First-principles data

- AgTaF₆ (C2/m): r2SCAN mean Bader atomic volume of silver 20.8 Å³, mean Bader atomic volume of tantalum 8.7 Å³, mean Bader atomic volume of fluorine 16.1 Å³
- Pr₂Co₂Al (C2/c): r2SCAN Bader partial charge averaged over Pr sites 1.18 e, Bader partial charge averaged over Co sites -1.24 e, Bader partial charge averaged over Al sites 0.12 e
- ScAg₂Zn₃ (P6/mmm): PET-MAD-S 1.6 (machine-learned potential) volume 17 Å3/atom
- Pb3SnSe4 (Pmm2): PBE0 calculated energy band gap 1.1 eV
- BiSeBr (R3m): r2SCAN+D3(BJ) calculated lowest direct band-gap energy E_dir 1.633 eV [experimental value: BiSeBr (Pnma): smallest direct gap = 1.54 eV (film, room-temperature photoluminescence peak)]
- Sr₂ZnSbN (P2₁/m), electrons in the conduction band: HSE06+SOC Seebeck coefficient S at T = 900 K and doping concentration 1e+18 cm⁻³ -500 μV K⁻¹, Seebeck coefficient S at T = 900 K and doping concentration 1e+19 cm⁻³ -510 μV K⁻¹, Seebeck coefficient S at T = 900 K and doping concentration 1e+20 cm⁻³ -315 μV K⁻¹, Seebeck coefficient S at T = 900 K and doping concentration 1e+21 cm⁻³ -129 μV K⁻¹
- BaPtZn4 (Pmma): optPBE-vdW density of states N(E) averaged over approximately E_F ± 0.4 eV 0.466 states/eV per atom
- ScIrZn₄ (F4̄3m): r2SCAN bulk modulus divided by modulus of rigidity 1.60, longitudinal sound velocity 5.28 km/s, shear wave velocity 3.08 km/s, average acoustic velocity 3.42 km/s, θ_Debye 420 K, minimum lattice thermal conductivity 1.1 W/(m K)
- Na₃LaU₂N₆ (C2/m): r2SCAN La 5d orbital occupancy per atom 1.5, occupied La 5d band centre relative to the VBM -2.32 eV, La 4f orbital occupancy per atom 0.3, occupied La 4f band centre relative to the VBM -1.45 eV, U 6d orbital occupancy per atom 2.0, occupied U 6d band centre relative to the VBM -3.06 eV
- MnNb₃(PO₄)₆ (P1): r2SCAN+U calculated energy band gap 1.4 eV
- La₁₂In₂₀O₄₇S (P1): HSE06 volume 15 Å3/atom
- RbMnPuCl₆ (P3̄1c): r2SCAN+U maximum local spin magnetic moment μ_spin within a sphere 4.71 μB
- Ag2CdGeSe3Te (Cm): vdW-DF2 (remark: without LO-TO splitting) ω_max(Γ) 214 cm⁻¹
- LiRuCl2F4 (P-421m): r2SCAN+rVV10 E_hull 1 meV atom⁻¹, E_coh 3.76 eV atom⁻¹, crystal density 3.58 g/cm³
- RbLaSe₂(101̄4) with a GaP(110) overlayer: r2SCAN+rVV10 with HSE06 band edges barrier height for holes going from GaP to RbLaSe₂ 0.346 eV, barrier height for electrons going from RbLaSe₂ to GaP -0.312 eV
- 3R-CuInO₂, (112̄0) face, terminated by CuInO₂ over CuInO₂, from the bulk band edges: r2SCAN E_vac − E_VBM 4.4 eV